DFT results

## Y₅Sc₄In₄(101) slab (I4/m, No. 87), 4.4 Å slab
DFT (r2SCAN) results
work function: 2.61 eV

## AgCu₂SbS₄ (I4̄2m, No. 121), T = 300 K
DFT (r2SCAN) results
lattice thermal conductivity: 1.6 W/(m K)
isotopically pure lattice thermal conductivity: 1.6 W/(m K)
lattice thermal conductivity in 100 nm grains: 1.1 W/(m K)
lattice thermal diffusivity: 0.85 mm²/s
isochoric heat capacity: 1.84 MJ/(m³ K)
heat capacity weighted anharmonic linewidth percent of frequency: 3.3

## C₁₅H₁₇BrN₂O₄ (P2₁, No. 4)
r2SCAN+rVV10 results
hole mass (at 4° from c): 9.6 m_e
hole mass (along b): 11 m_e
hole mass (at 4° from the normal to the bc plane): 22 m_e

## Li2HfCl6 (P-31m)
HSE06+D3 results
calculated band gap with spin-orbit coupling: 5.01 eV
energy above competing phases: 27 meV/atom

## GdScS₂I₂ (Pmm2, No. 25)
r2SCAN+rVV10 results
quadrupole coupling size (Sc): 4.85 MHz
highest NQR line (Sc): 1.04 MHz

## film of LiC(101) on NaErS₂(101̄4)
r2SCAN+rVV10 results
work of separation: 0.65 J/m²
shortest distance across: 2.39 Å
interface dipole: -0.85 eV

## Y2Se3 (C2/m)
r2SCAN+rVV10 results
shear modulus: 30.8 GPa
Young's modulus: 75.6 GPa
Poisson ratio: 0.23
density: 4.84 g/cm³
hydrostatic bulk modulus: 46.2 GPa
universal anisotropy index: 0.27
observed: Y2Se3 (Fddd): density = 5.13 g/cm³

## Sn5F12 (P21/c)
DFT (r2SCAN) results
elastic constant (C11): 38.9 GPa
elastic constant (C12): 7.6 GPa
elastic constant (C13): 4.9 GPa
elastic constant (C22): 27.2 GPa
elastic constant (C23): 4.9 GPa
elastic constant (C33): 17.8 GPa

## AgInTe2 (P-4m2)
evGW@r2SCAN results
calculated smallest direct gap: 0.522 eV
observed: AgInTe2 (I-42d): smallest direct gap = 1.12 eV (300 K, absorption)

## AgGaSnSe₄ (I4̄, No. 82)
r2SCAN and r2SCAN+rVV10 results
remark: signs depend on the cell's orientation
ions' part of the Pockels coefficient (r41): -2.28 pm/V
ions' part of the Pockels coefficient (r63): -0.82 pm/V
ions' part of the Pockels coefficient (r51): 0.56 pm/V
ions' part of the Pockels coefficient (r13): 0.28 pm/V

## Pb2CdS3 (Immm), +4.5% biaxial strain in the (001) plane, other dimensions held
DFT (r2SCAN) results
energy relative to the unstrained cell: 39.97 meV/atom
mean in-plane stress, positive in tension: 5.250 GPa

## Nb₄ZrB₆ (Cmmm, No. 65)
PET-OMat-S (machine-learned potential) results
volume: 11.2 Å³ per atom

## La₄SiAsTe₂ (P2/m, No. 10)
r2SCAN+rVV10 results
states at the Fermi level per eV per atom of its element (Te 5p): 0.057

## NbVW₂ (F4̄3m, No. 216)
DFT (r2SCAN) results
elastic constant (C11): 387 GPa
elastic constant (C12): 179 GPa
elastic constant (C44): 51.7 GPa

## HoTiGe (P4/nmm, No. 129)
DFT (r2SCAN) results
remark: 4f moments left out
largest atomic moment: 0.73 μB
magnetisation: 0.09 T
size of the spin polarisation at Fermi level: 32 %
lead of parallel spins over the best other order: 5 meV per magnetic atom
observed: ordered moment = 10 μB (for Ho, at 2 K, by neutron diffraction, on a powder)

## NbMn4Ru (F-43m)
DFT (r2SCAN) results
interband ε2 (0.5 eV): 58
interband ε2 (0.75 eV): 49
interband ε2 (1 eV): 45
interband ε2 (1.25 eV): 51
interband ε2 (1.5 eV): 45
interband ε2 (2 eV): 38

## Sc₃BC₃(110) slab (P4/mmm, No. 123), 7.0 Å slab
r2SCAN+rVV10 results
work function: 3.72 eV

## NaCaBiCl₆ (P3̄1c, No. 163)
r2SCAN shifted to the HSE06 gap+SOC results
onset of direct absorption at 1 per μm: 4.04 eV
calculated onset above band gap: 0.02 eV
onset of direct absorption at 10 per μm: 4.04 eV
direct absorption at 589 nm: 0.00 per μm
efficiency of an ideal solar cell 0.5 μm thick by direct absorption: 0.0 %

## Zr₃RuO (Cmcm, No. 63)
DFT (r2SCAN) results
elastic constant (C44): 40.2 GPa
elastic constant (C55): 97.2 GPa
elastic constant (C66): 98.6 GPa

## Ti₂NbCu₂Zn₂ (C2/m, No. 12)
DFT (r2SCAN) results
net magnetic moment: 0.00 μB per atom

## Y₂Cr₂O₇ (I4₁/a, No. 88)
r2SCAN+U results
field gradient Vzz (Y): -14.5 ×10²¹ V/m²
field gradient's asymmetry (Y): 0.31
field gradient Vzz (Cr): -6.63 ×10²¹ V/m²
field gradient's asymmetry (Cr): 0.85
quadrupole coupling size (Cr): 24.0 MHz
highest NQR line (Cr): 13.4 MHz

## MgHf2C (P63/mmc)
DFT (r2SCAN) results
bulk modulus: 105 GPa

## TiC(100)/1L-MoSSe (S side down)
r2SCAN+rVV10 with HSE06 band edges results
remark: this method failed a lab check: a barrier's change between two contacts, against spectra
electron barrier: 0.343 eV
hole barrier: 1.604 eV

## TaNbO₄(100) slab (C2/m, No. 12), top layer O, then Nb
DFT (r2SCAN) results
outer atoms move out from slab middle (O): -0.19 Å